Calculated properties

VFe2B2 in Cmmm, No. 65 was studied in r2SCAN, where its formation energy from the elements equals -0.42 eV per atom. TaNbCN in R3m was studied in r2SCAN, where its bulk modulus B_0 equals 314 GPa. Sb2AsF9 in Ama2, No. 40 was studied in r2SCAN, where its formation energy from the elements equals -2.40 eV per atom. CsKTeBr4 in Pmmm, No. 47 was studied in HSE06, where its calculated band gap equals 2.00 eV. Within r2SCAN+rVV10, Rb2ScInF6 in Fm-3m, No. 225 is found to have a D_calc of 3.91 g/cm³ and a cohesive energy of 4.67 eV per atom. Within PBEsol, B2 MgY in Pm-3m (+1.6% uniaxial strain along [110]) is found to have a cell volume per atom of 26.7 A^3/atom. In experiments on unstrained MgY (Pm-3m), the volume is 27.65 Å³/atom (diffraction). Within PET-OMat-S (machine-learned potential), ordered In0.5Al0.5P in P-4m2, No. 115 (+1.6% strain along [110], no Poisson relaxation) is found to have an E_strained − E_unstrained of 2.009 meV per atom and a tension-positive uniaxial stress of 1.696 GPa. AlAg in P3m1, No. 156 (at the lattice parameters of AlCu) was studied in PBEsol, where its electrical resistivity at 300 K equals 5.9 uOhm cm.